Calculated properties

Compound, Symmetry, System, observed, Theory, Result
cadmium lead tantalum oxide (CdPbTa₂O₇), "Imma, orthorhombic", -, -, r2SCAN, formation energy per atom -2.54 eV/atom
Sr3ZnO4, Cmmm, -, -, GW (G0W0@r2SCAN), calculated electronic band gap 4.02 eV
intermetallic Au₄Cu, "I4/mmm, tetragonal", -, -, HSE06, lowest Γ-point phonon frequency excluding acoustic modes (imaginary reported as negative) 46.79 cm-1
gallium selenide (Ga₂Se₅), "C2/m, monoclinic", -, -, r2SCAN+rVV10, in-plane electron effective mass 0.22 m₀; electron effective mass for density of states calculations 0.47 m₀; effective density of states in the conduction band at 300 K 8.1e+18 cm⁻³; energy distance from the lowest conduction band to the next 0.31 eV; valence-band hole effective mass 0.75 m₀; mh* (∥ layers) 0.55 m₀
NdPS, Pnma, -, -, r2SCAN, distance between nearest phosphorus atoms 2.24 Å; closest Nd–S contact distance 2.83 Å
cesium potassium arsenide (CsKAs), "P4/mbm, tetragonal", -, -, r2SCAN+rVV10, calculated electronic band gap 0.00 eV
Fe5Co3, Immm, -, -, r2SCAN, interband ε2 at 3 eV 19; interband ε2 at 5 eV 4.8
cerium manganese iron boride (CeMnFeB₆), "Pbam, orthorhombic", -, -, r2SCAN, largest atomic magnetic moment 3.47 Bohr magnetons; volume magnetization μ0M 0.61 T; absolute spin polarisation at the Fermi level 11 %; ferromagnetic stabilization energy relative to the lowest competing magnetic order 22 meV per magnetic atom
La₂GaSbO₇, "Imma, orthorhombic", calculated at 600 K, -, r2SCAN, lattice heat conductivity 1.9 W/mK; lattice thermal conductivity without isotope scattering 1.9 W/mK; κL at 100 nm grain size 1.7 W/mK; phononic thermal diffusivity 0.66 mm²/s; isochoric heat capacity Cv 2.92 MJ/(m³ K); specific-heat-weighted anharmonic phonon linewidth in percent of frequency 7.3
B₂AsP, "P4̄m2, tetragonal", -, -, r2SCAN, powder SHG coefficient 8.07 pm/V; maximum second-order NLO coefficient d for co-polarized fundamental and SH waves 11.0 pm/V; nonlinear optical Miller delta δM 0.015 pm/V
potassium sodium rhodium fluoride (KNaRhF₆), "P312, trigonal", -, -, r2SCAN, E_hull 21 meV per atom; E_coh 3.80 eV/atom; crystal density 3.07 g cm⁻³
CsSi(P2O7)F, P21, -, -, r2SCAN, vibrational free energy F_vib at T = 50 K 95 meV per atom; vibrational free energy F_vib at T = 100 K 93 meV per atom; vibrational free energy F_vib at T = 200 K 85 meV per atom; vibrational free energy F_vib at T = 298 K 70 meV per atom; vibrational free energy F_vib at T = 600 K -4 meV per atom; vibrational free energy F_vib at T = 1000 K -154 meV per atom
gamma-Ge₃N₄, -, -, shear modulus 188 GPa (laser ultrasonics), HSE06+D3, aggregate shear modulus 192 GPa; Young's modulus (isotropic average) 467 GPa; isotropic Poisson ratio ν 0.215; C11 440 GPa; C12 189 GPa; C13 189 GPa
potassium titanium oxide (K₂Ti₃O₇), "P2₁/m, monoclinic", temperature: 300, -, r2SCAN+U, "largest eigenvalue of κ_lat (r2SCAN+U, phonon BTE, T = 300 K) 5.77 W/mK; orientation-averaged κph at 300 K with all elements monoisotopic (Boltzmann transport, r2SCAN with a Hubbard U correction) 3.88 W/mK; r2SCAN+U BTE 4ph share of heat-carrying phonon scattering at T = 300 K 6.0 %; r2SCAN+U BTE phonon MFP at 50% thermal conductivity accumulation at 300 K 35.9 nm; a-axis lattice thermal conductivity κ_lat at 300 K (r2SCAN+U, phonon BTE) 3.69 W/mK; b-axis κL at 300 K from the phonon BTE with r2SCAN+U 5.77 W/mK"
ZnSe (110) on a Bi₂O₂Se (103) substrate, -, -, -, r2SCAN+rVV10 with HSE06 band edges, ΔEv (ZnSe relative to Bi₂O₂Se) -0.00432 eV; ΔEc (ZnSe relative to Bi₂O₂Se) 1.39 eV
zirconium molybdenum oxide (ZrMoO₅), "C2/c, monoclinic", free holes, -, HSE06 with spin–orbit coupling, absolute Seebeck coefficient S(T = 600 K) at doping level N = 1e+18 cm⁻³ 721 μV K⁻¹; absolute Seebeck coefficient S(T = 600 K) at doping level N = 1e+19 cm⁻³ 522 μV K⁻¹; absolute Seebeck coefficient S(T = 600 K) at doping level N = 1e+20 cm⁻³ 323 μV K⁻¹; absolute Seebeck coefficient S(T = 600 K) at doping level N = 1e+21 cm⁻³ 111 μV K⁻¹
TlScW2O8, C2/c, -, -, r2SCAN, EFG tensor eigenvalue Vzz for Tl 1.54 ×10²¹ V/m²; Tl-site field-gradient asymmetry parameter 0.39; EFG tensor eigenvalue Vzz for Sc 3.52 ×10²¹ V/m²; Sc-site field-gradient asymmetry parameter 0.51; absolute value of eQV_zz/h at the scandium nucleus 18.7 MHz; highest NQR transition frequency for Sc 3.90 MHz
Ti2Ni2GaSb, I-42d, Ni vacancy, -, r2SCAN with HSE06 band edges, number of singly occupied orbitals in the +1 charge state 1; number of singly occupied orbitals in the 0 charge state 0.00
Ag3AuHg2O8, P-1, -, -, HSE06, calculated electronic band gap 1.97 eV
barium yttrium gold sulfide (BaYAuS₃), "Cmcm, orthorhombic", -, -, r2SCAN shifted to the HSE06 gap, "na(589 nm) 2.72; refractive index n along [010] at λ = 589 nm 2.64; n (E ∥ c, λ = 589 nm) 2.73"
Th5Pb4, P63/mcm, "neutral Th vacancy, site 4d at 1/3 2/3 0, Th-rich", -, r2SCAN, ΔEf 1.78 eV
yttrium oxide (Y₂O₃), -, "(001) slab, around 13 angstroms thick, outermost yttrium swapped out for scandium", -, HISS, calculated minimum direct energy gap 5.674 eV
post-perovskite Fe₂O₃(011) surface, "Cmcm, orthorhombic", "outermost layer O, subsurface O and O", -, r2SCAN+U, outward shift δz of outer O atoms with respect to mid-slab -0.23 Å
Rb2NaAgSe2, Ibam, -, -, r2SCAN+rVV10 shifted to the HSE06 gap, calculated absorption threshold measured from the band-gap energy 0.11 eV; photon energy hν at the 10 per micron onset of direct absorption 3.47 eV; direct contribution to the absorption coefficient at 589 nm 0.00 per μm; ideal solar conversion efficiency of a 0.5 micron thick PV cell without phonon-assisted absorption 16.4 %